First-principles data

TaAgGa [P4/nmm] by vdW-DF2 → density of states within about 0.2 eV of the Fermi level 0.582 states/eV per atom
CsBiN [C2/m], (110) surface, 9.2 Å film by r2SCAN (remark: doubtful) → density of states within about 0.2 eV of the Fermi level 0.338 states/eV per atom
Si2CGe [Pmn21] by PBEsol → density of states within about 0.2 eV of the Fermi level 0.171 states/eV per atom
Ca2MoInN [P4/mmm] by r2SCAN → density of states within about 0.2 eV of the Fermi level 0.485 states/eV per atom, spin polarisation near the Fermi level -53.06 %
ordered PtSi0.25Ge0.75 [R3m], on the lattice of Sn4SiGe3 by HSE06 (remark: doubtful: a control may not isolate what it is meant to, or may not be quite as described) → density of states within about 0.2 eV of the Fermi level 0.209 states/eV per atom
CaLa2Zn6 [P6/mmm], -1.5% uniaxial strain along [0001] by r2SCAN → density of states within about 0.2 eV of the Fermi level 0.650 states/eV per atom, energy relative to the unstrained cell 0.860 meV/atom, uniaxial stress, positive in tension -0.577 GPa
Co2NiPd [P2_1/m], on the lattice of Co2NiCu by PBEsol → density of states within about 0.2 eV of the Fermi level 1.017 states/eV per atom, spin polarisation near the Fermi level -69.50 %, largest spin moment on one atom 1.711 μB
TiMoAl2 [Imm2] by HSE06 → density of states within about 0.2 eV of the Fermi level 0.426 states/eV per atom, mean Fermi velocity 3.814 10⁵ m/s
Y2B [R-3m], on the lattice of Y2C by PBEsol → density of states within about 0.2 eV of the Fermi level 1.606 states/eV per atom, mean Fermi velocity 2.027 10⁵ m/s
Ti2MnRu3 [P4/mmm] by mBEEF → density of states within about 0.2 eV of the Fermi level 0.644 states/eV per atom, spin polarisation near the Fermi level 61.86 %, largest spin moment on one atom 3.593 μB
Ti2MnPt2CuIn2 [P-4m2] by HSEsol (remark: doubtful: the cell isn't fully relaxed) → density of states within about 0.2 eV of the Fermi level 0.359 states/eV per atom, spin polarisation near the Fermi level -52.91 %, largest spin moment on one atom 4.237 μB
TiHfCr [Imma] by HSE06 → density of states within about 0.2 eV of the Fermi level 0.993 states/eV per atom
Sc3VCo4 [P4/mmm] by r2SCAN → density of states within about 0.2 eV of the Fermi level 0.783 states/eV per atom
TaCo2Al [Fm-3m], -2.25% uniaxial strain along [110], other dimensions held by r2SCAN → density of states within about 0.2 eV of the Fermi level 0.204 states/eV per atom, mean Fermi velocity 4.913 10⁵ m/s, spin polarisation near the Fermi level 100 %, largest spin moment on one atom 1.153 μB, energy relative to the unstrained cell 8.289 meV/atom, uniaxial stress, positive in tension -9.336 GPa; vs observed: unstrained TaCo2Al (Fm-3m): ordered moment 0.75 μB (for Co)
NiCu2Sn4 [C2/m] by HSE12 → density of states within about 0.2 eV of the Fermi level 0.249 states/eV per atom
ZrTiCu [P4/nmm] by WC → density of states within about 0.2 eV of the Fermi level 0.706 states/eV per atom